{"formula": "monticellite (CaMgSiO4)", "sg": "Pnma, No. 62", "case": "temperature: 300", "measured": "thermal conductivity 3.31 W/(m K) (polycrystal, 98.3% dense, 308 K, steady state on a machined disk)", "xc": "Boltzmann equation in the hybrid HSE06", "HSE06 lattice thermal conductivity κ_lat at 300 K, averaged over x, y and z [W m-1 K-1]": 5.96, "lattice contribution to the thermal conductivity at 300 K, minimized over direction (Boltzmann equation, HSE06 hybrid functional) [W m-1 K-1]": 4.43, "highest-to-lowest directional ratio of lattice thermal conductivity κ_l at 300 K obtained by solving the BTE with HSE06": 1.52, "mean relative phonon linewidth at 300 K (BTE, HSE06) [%]": 1.74, "κ_C/(κ_P + κ_C) at 300 K (phonon BTE, HSE06) [%]": 7.37}